First-principles data

Calculations on K4ZnFe2GeS8 (P2, no. 3) with r2SCAN yield a density of 2.65 g/cm³, an energy above competing phases of 28 meV/atom and a cohesive energy of 3.64 eV/atom.
With r2SCAN, we obtain for CaMnC (P42/mmc) a density of 3.42 g/cm³, an energy above competing phases of 211 meV/atom, a cohesive energy of 4.25 eV/atom and a states at Fermi level of 0.36 per eV per atom.
Calculations on sodium yttrium tetrafluoride (P3, no. 143) with r2SCAN yield a density of 4.33 g/cm³ and a cohesive energy of 5.46 eV/atom. In the lab, NaYF4 (β, fluorite structure, Fm-3m) shows a density of 3.87 g/cm³ (298 K).
With r2SCAN, we obtain for BaCuInF7 (C2/c) a density of 5.23 g/cm³, an energy above competing phases of 9 meV/atom and a cohesive energy of 4.41 eV/atom.
Calculations on CoRu2O6 (P-31m) with r2SCAN+U yield a density of 6.19 g/cm³ and an energy above competing phases of 56 meV/atom.
With r2SCAN, we obtain for calcium dioxide (I4/mmm, no. 139) a density of 3.33 g/cm³, an energy above competing phases of 80 meV/atom and a cohesive energy of 4.67 eV/atom. When it is measured, the density is 3.23 g/cm³.
Calculations on HfNi4Si2 (P42/mnm, no. 136) (NSP calculation) with r2SCAN yield a density of 9.03 g/cm³, a cohesive energy of 5.54 eV/atom and a states at Fermi level of 0.63 per eV per atom.
With r2SCAN, we obtain for RbBiO2 (Ima2, no. 46) a density of 5.80 g/cm³, an energy above competing phases of 86 meV/atom and a cohesive energy of 3.56 eV/atom.
Calculations on LiI3 (R32, no. 155) with r2SCAN+D4 yield a density of 2.83 g/cm³ and an energy above competing phases of 134 meV/atom.
With r2SCAN, we obtain for BaTaOsP2 (I-4m2, no. 119) a density of 9.00 g/cm³, an energy above competing phases of 100 meV/atom, a cohesive energy of 5.80 eV/atom and a states at Fermi level of 0.47 per eV per atom.
Calculations on NaLiCl2 (P4/mmm, no. 123) with PBEsol yield a density of 2.158 g/cm³, a mean distance to the nearest neighbour of 2.686 Å, a mean distance from Li to its 6 nearest neighbours of 2.687 Å and a mean distance from Na to its 6 nearest neighbours of 2.687 Å.
Calculations on ZrCrGe (Pnma, no. 62) with r2SCAN yield a density of 6.93 g/cm³, a cohesive energy of 4.93 eV/atom and a states at Fermi level of 0.60 per eV per atom.
With r2SCAN, we obtain for C40 titanium disilicide a density of 4.12 g/cm³, an energy above competing phases of 38 meV/atom, a cohesive energy of 5.18 eV/atom and a states at Fermi level of 0.39 per eV per atom. As measured, TiSi2 (orthorhombic, Fddd) has a density of 3.9 g/cm³.
Calculations on LiCu2As2 (C2/m, no. 12) with r2SCAN+rVV10 yield a density of 5.82 g/cm³, an energy above competing phases of 17 meV/atom, a cohesive energy of 3.44 eV/atom and a states at Fermi level of 0.24 per eV per atom.
Calculations on Gd2Rh6B (P4/mmm, no. 123) with r2SCAN yield a density of 11.25 g/cm³, an energy above competing phases of 64 meV/atom, a cohesive energy of 5.85 eV/atom and a states at Fermi level of 0.81 per eV per atom.
Calculations on CrThOsO6 (P312, no. 149) with r2SCAN+U yield a density of 8.25 g/cm³ and an energy above competing phases of 47 meV/atom.
Calculations on half-Heusler TiPtSn with PBE yield a density of 9.93 g/cm³, an energy above competing phases of -181 meV/atom and a cohesive energy of 5.49 eV/atom.
With r2SCAN+U, we obtain for NiVF7 (P-1, no. 2) a density of 3.70 g/cm³.
With r2SCAN, we obtain for Lu6Ir2Al (Immm) a density of 11.44 g/cm³, an energy above competing phases of 25 meV/atom, a cohesive energy of 5.53 eV/atom and a states at Fermi level of 0.77 per eV per atom.
Calculations on LiGa2Ge2 (P3m1, no. 156) with r2SCAN+rVV10 yield a density of 5.02 g/cm³, a cohesive energy of 3.30 eV/atom and a states at Fermi level of 0.316 per eV per atom.
Calculations on B1 baria with PBE yield a density of 5.88 g/cm³, an energy above competing phases of -1107 meV/atom and a cohesive energy of 5.02 eV/atom. When it is measured, the density is 5.992 g/cm³ and the cohesive energy is 5.04 eV per atom (with the zero-point motion left in, extrapolated to 0 K, from enthalpies of formation and atomisation).
Calculations on Ti2Al3C4 (P63/mmc, no. 194) with r2SCAN yield a density of 3.86 g/cm³, an energy above competing phases of 34 meV/atom, a cohesive energy of 6.14 eV/atom and a states at Fermi level of 0.14 per eV per atom.
Calculations on calcium magnesium silicide (P4/nmm, no. 129) with r2SCAN yield a density of 2.20 g/cm³, an energy above competing phases of 25 meV/atom and a cohesive energy of 3.30 eV/atom.
With r2SCAN+rVV10, we obtain for NaH2BS3O12 (C2) a density of 1.99 g/cm³, an energy above competing phases of 33 meV/atom and a cohesive energy of 4.48 eV/atom.